Within r2SCAN+rVV10, In₄AsP₃ (P4̄3m) (600 K) is found to have a cubic anharmonic force as a percentage of the harmonic force at classical thermal displacements of 25, a 100 × τ_4ph⁻¹/τ_total⁻¹ for heat-carrying modes of 40 and a percentage of κ_lat carried by phonon coherences of 1. H in an interstitial position in Ga₅As₃S₃ (Pmm2) was studied in r2SCAN with HSE06 band edges, where its (−/+) CTL above the VBM equals 1.47 eV and its (−/+) CTL below the CBM equals 0.24 eV. Lu₂GeI₂ (R3̄m) was studied in r2SCAN+rVV10, where its conduction-band effective mass equals 0.35 m_0. W2CoPt2Ni (P4mm) (on the lattice of Fe2CoPt2Ni) was studied in r²SCAN, where its mean NN distance equals 2.539 angstrom and its average W-site bond length (12 nearest neighbors) equals 2.683 angstrom. Within r2SCAN with hybrid band edges, amorphous Hf0.8Ti0.2O1.45N0.36 on 3C-SiC (remark: a learned potential made the glass; this method failed its lab check) is found to have a conduction band offset (Hf₀.₈Ti₀.₂O₁.₄₅N₀.₃₆ minus 3C-SiC) of 1.629 eV and a valence band offset (barrier for holes from 3C-SiC into Hf₀.₈Ti₀.₂O₁.₄₅N₀.₃₆) of 0.621 eV. Mg3Ag3Zn2Ga (P-62m) was studied in r²SCAN, where its unscreened plasma energy of the conduction electrons equals 5.88 eV, its smallest principal value of unscreened ħω_p equals 5.66 eV, its lowest-energy plasmon equals 11.32 eV, its −ε′/ε″ (633 nm) equals 0.45, its percentage of solar radiation absorbed by an opaque slab equals 25 % and its T_lum (film thickness 10 nm) equals 15 %. Within r2SCAN+rVV10 with HSE06 band edges, the bcc W(110)/K₂O(110) contact, coincidence cell 2 (remark: this method failed a lab check: a barrier's change between two metals on one substrate) is found to have a barrier height ΦBn of 0.0564 eV and a barrier height ΦBp of 3.16 eV. Sr3In2O6 (I4/mmm) was studied in r2SCAN+SOC, where its intrinsic S at 900 K equals -359 μV/K. Within HSE06+D3, ZnBiPTe (R3̄m) ((0001) in-plane biaxial strain of -1%) is found to have a calculated band gap Eg of 0.82 eV. A15 AuTi₃ was studied in PBEsol, where its compression modulus equals 153 GPa. AlGa₃As₃Sb (R3m) (+3.6% shear, axes [0001] and [11̄00]) was studied in PET-OMat-S+D3(BJ) (machine-learned potential), where its elastic strain energy equals 3.161 meV atom⁻¹ and its shear stress σs equals 1.163 GPa. Within r2SCAN+U+rVV10, delafossite copper gallium oxide (R3̄m) is found to have a compression modulus of 176 GPa. Experiment gives it a bulk modulus of 202 GPa (delafossite, powder). amorphous Si51Mg42Ti7 oxynitride with 9% N was studied in HSE06 (remark: a learned potential made the glass), where its calculated bandgap with tail states equals 4.075 eV. Within r²SCAN, ScZr2 (Cmcm) is found to have an abs. cross section per particle volume (small sphere in water, 400–700 nm) of 13 μm²/μm³ and an abs. cross section per particle volume (small sphere in water, 700–1350 nm) of 4.8 μm²/μm³. Within r²SCAN, Al₂Fe₃Mn (Cmmm) is found to have a single-crystal elastic constant C11 of 148 GPa, a single-crystal elastic constant C12 of 110 GPa, a single-crystal elastic constant C13 of 123 GPa, a single-crystal elastic constant C22 of 208 GPa, a single-crystal elastic constant C23 of 80.2 GPa and a single-crystal elastic constant C33 of 188 GPa. CaHOBr (P6₃mc) was studied in r²SCAN (remark: without LO-TO splitting), where its highest phonon wavenumber at q = 0 (without LO–TO splitting) equals 3727 cm^-1. amorphous 68SiO₂-26CaO-6MgO (mol%) was studied in r2SCAN+rVV10 (remark: a learned potential made the glass), where its specific heat capacity in the harmonic approximation at 100 K equals 0.285 J g⁻¹ K⁻¹, its specific heat capacity in the harmonic approximation at 150 K equals 0.438 J g⁻¹ K⁻¹, its specific heat capacity in the harmonic approximation at 200 K equals 0.561 J g⁻¹ K⁻¹, its specific heat capacity in the harmonic approximation at 250 K equals 0.659 J g⁻¹ K⁻¹, its specific heat capacity in the harmonic approximation at 300 K equals 0.740 J g⁻¹ K⁻¹ and its specific heat capacity in the harmonic approximation at 400 K equals 0.860 J g⁻¹ K⁻¹. MoIBr₃ (C2/m) was studied in r2SCAN+U+rVV10, where its site-projected magnetic moment of Mo equals 2.00 Bohr magnetons and its site-projected magnetic moment of I equals -0.17 Bohr magnetons. amorphous W51Y20P17Al12 was studied in r²SCAN (remark: a learned potential made the glass; the alloy has partly unmixed; this method failed its lab check), where its κ_tot at 100 K equals 1.37 W/m-K, its κ_tot at 150 K equals 1.93 W/m-K, its κ_tot at 200 K equals 2.47 W/m-K, its κ_tot at 250 K equals 3.00 W/m-K, its κ_tot at 400 K equals 4.64 W/m-K and its κ_tot at 500 K equals 5.75 W/m-K. Mo₆NbS₈ (P1) was studied in r²SCAN (remark: the magnetic order is undecided), where its magnetic moment per atom equals 0.07 Bohr magnetons per atom. CdPb₄S₂Te₃ (Cm) (at 1 GPa) was studied in r²SCAN, where its volume equals 30.0 Å3/atom. Within r2SCAN+rVV10, BiGaSr (Pnma) is found to have a R(450 nm) of 51 %, a R(550 nm) of 49 %, a R(633 nm) of 47 % and a R(650 nm) of 46 %. Within r2SCAN+SOC, holes in Zn2GeSiAs4 (I-42m) (remark: The undoped crystal's own electrons and holes change the coefficient by 10 μV/K or more up to 10¹⁹ per cm³ at 300 K, up to 10²⁰ at 600 K and up to 10²⁰ at 900 K, and the second set's often at heavier doping and lower temperature too. Those values, of which some even have their sign reversed, hang on the overlap, and on giving electrons and holes the same relaxation time. r2SCAN can close a real gap. HSE06 gives these bands a gap of 0.35 eV) is found to have a maximum power factor divided by relaxation time at 300 K with a Seebeck coefficient magnitude of at least 100 μV/K of 7.5 ×10¹⁰ W/(m K² s) and a maximum power factor divided by relaxation time at 600 K with a Seebeck coefficient magnitude of at least 100 μV/K of 29 ×10¹⁰ W/(m K² s). Within r2SCAN+rVV10, PdLa₂Te (Cmcm) is found to have a calculated band gap Eg of 0.00 eV.